First-principles data

- MnNi14Sb [P4/mmm]: DFT (r2SCAN) magnetic moment on the manganese atom 3.64 μB
- Mg2MnNpO8 [No. 65]: DFT (r2SCAN) magnetic moment on the manganese atom 2.09 μB, magnetic moment on the neptunium atom 0.07 μB
- ScPuO4 [No. 166]: DFT (r2SCAN) magnetic moment on the plutonium atom 2.81 μB
- TiNbVW [No. 216]: DFT (r2SCAN) magnetic moment on the titanium atom 0.77 μB, magnetic moment on the niobium atom 0.17 μB, magnetic moment on the vanadium atom 1.51 μB, magnetic moment on the tungsten atom -0.38 μB
- Rb3Ce2InSe6 [C2/m]: r²SCAN+rVV10 magnetic moment on the cerium atom 1.02 μB
- Ca4Ni2RuC5 [No. 12]: DFT (r2SCAN) magnetic moment on the nickel atom 0.07 μB, magnetic moment on the ruthenium atom 0.14 μB
- Li2AcPuF8 [No. 82]: DFT (r2SCAN) magnetic moment on the plutonium atom 4.46 μB
- Ba4RhO6 [No. 139]: DFT (r2SCAN) magnetic moment on the rhodium atom 0.54 μB
- Rb2MoBr2F4 [I4/mmm]: r²SCAN+U+rVV10 magnetic moment on the molybdenum atom 1.06 μB
- Co2Pd5Pt4 [No. 10]: DFT (r2SCAN) magnetic moment on the cobalt atom 2.32 μB
- Ca(VO)2(PO4)2 [No. 43]: r²SCAN+U magnetic moment on the vanadium atom 0.75 μB [experimental value: ordered moment = 0.9 μB (powder, for V, 1.8 K, saturation magnetization per V)]
- Na3MnV3S8 [No. 166]: DFT (r2SCAN) magnetic moment on the manganese atom 3.32 μB, magnetic moment on the vanadium atom 1.70 μB
- Mg2MnAu8 [No. 12]: DFT (r2SCAN) magnetic moment on the manganese atom 4.33 μB
- AlCrCl6 [No. 5]: r²SCAN+U+rVV10 magnetic moment on the chromium atom 2.73 μB
- HfVCu2Ge4 [No. 99]: DFT (r2SCAN) magnetic moment on the vanadium atom 0.12 μB
- TaNiRuPt [No. 47]: DFT (r2SCAN) magnetic moment on the tantalum atom -0.08 μB, magnetic moment on the nickel atom 0.49 μB, magnetic moment on the ruthenium atom 0.28 μB, magnetic moment on the platinum atom 0.12 μB
- Cr5Te6 [No. 163]: DFT (r2SCAN) magnetic moment on the tellurium atom -0.19 μB
- CsTl2V3F12 [No. 166]: r²SCAN+U magnetic moment on the vanadium atom 1.52 μB
- Sc3Zr [No. 11]: DFT (r2SCAN) magnetic moment on the zirconium atom 0.06 μB
- Fr2RbYbF6 [No. 225]: DFT (r2SCAN) magnetic moment on the ytterbium atom 0.96 μB
- Pt2CoGa [No. 139]: DFT (r2SCAN) magnetic moment on the platinum atom 0.15 μB, magnetic moment on the cobalt atom 2.04 μB, magnetic moment on the gallium atom -0.03 μB
- Ba2GdNbO6 [I4/m]: DFT (r2SCAN) magnetic moment on the gadolinium atom 6.84 μB
- LiMoF6 [C2/m]: r²SCAN+U magnetic moment on the molybdenum atom 0.53 μB
- Sc4CoRhCu2 [R-3m]: DFT (r2SCAN) magnetic moment on the cobalt atom 1.36 μB, magnetic moment on the rhodium atom 0.05 μB